| compound | space group | case | theory | remark | result | experiment |
|---|---|---|---|---|---|---|
| trigonal UTh₂O₆ | P3̄m1 | - | r²SCAN | - | formation energy from the elements -4.0 eV per atom | - |
| bcc Li | - | -1.6% biaxial strain in the (001) plane | WC | - | D(E) averaged from about 0.2 eV below to about 0.2 eV above EF 0.481 states/eV per atom; Fermi velocity averaged over the Fermi surface 8.381 10⁵ m/s; direction-averaged Drude plasma frequency 6.727 eV; Drude ħω_p (ab-plane component) 6.742 eV; intraband plasma frequency ωp (E ∥ c) 6.697 eV; ⟨ρλ⟩ (orientational average) 9.423 10⁻¹⁶ Ω m² | unstrained Li (Im-3m): plasma energy = 6.4 eV (Drude fit to optical data) |
| pyrochlore Pb2Ta2O7 | Fd-3m | - | HSE06 | without LO-TO splitting | top zone-centre optical mode 857 cm^-1 | - |
| rutile IrO₂ | - | +2.4% biaxial strain in the (001) plane | SevenNet-l3i5 (machine-learned potential) | - | E_strain 13.34 meV per atom; mean in-plane stress (negative in compression) 7.795 GPa | - |
| rhombohedral PtCa₂SiI | R3m | - | r²SCAN | - | net spin moment 0.0 μ_B/atom | - |
| tetragonal RhAgSc₂ | P4/mmm | - | WC | - | D(E) averaged from about 0.4 eV below to about 0.4 eV above EF 0.706 states/eV per atom | - |
| B2 AlCo | Pm3̄m | at 9 GPa | PBEsol | - | D(E) averaged from about 0.2 eV below to about 0.2 eV above EF 0.365 states/eV per atom; Fermi velocity averaged over the Fermi surface 3.087 10⁵ m/s; Hill-averaged shear modulus GH 136.2 GPa; E_VRH 341.8 GPa; C11 356.9 GPa; C12 169.8 GPa | AlCo (Pm-3m) at ambient pressure: Young's modulus = 300 GPa |
| rhombohedral YCa₃Sb₃ | R3c | - | r2SCAN+rVV10 | - | density 4.63 g/cm³; decomposition energy (negative if stable) -29 meV per atom; E_coh 4.07 eV per atom | - |